* Mg2Al3B10 (P6/mmm, #191): r2SCAN zz component of the Mg electric-field-gradient tensor in its principal axis system -0.18 ×10²¹ V/m², Mg quadrupolar asymmetry parameter η_Q 0.00, absolute value of the nuclear quadrupole coupling constant of magnesium 0.879 MHz, highest nuclear quadrupole resonance frequency of magnesium 0.264 MHz
* LaPtAuGa2 (P4/nmm): r2SCAN total DOS at the Fermi energy calculated with SOC 0.55 per eV per atom
* ordered Sn0.6Ge0.1Si0.3 (R3m, #160): r2SCAN lowest ω_opt(Γ) (< 0 if imaginary) 30.96 cm^-1
* BaTi4O9 (Pmmn, #59): RPBE length of lattice vector a 3.834 Å, unit-cell parameter b 14.804 Å, length of lattice vector c 6.485 Å [observed: a = 3.797, b = 14.532, c = 6.294 Å (X-ray powder diffraction, on the paper's own axes)]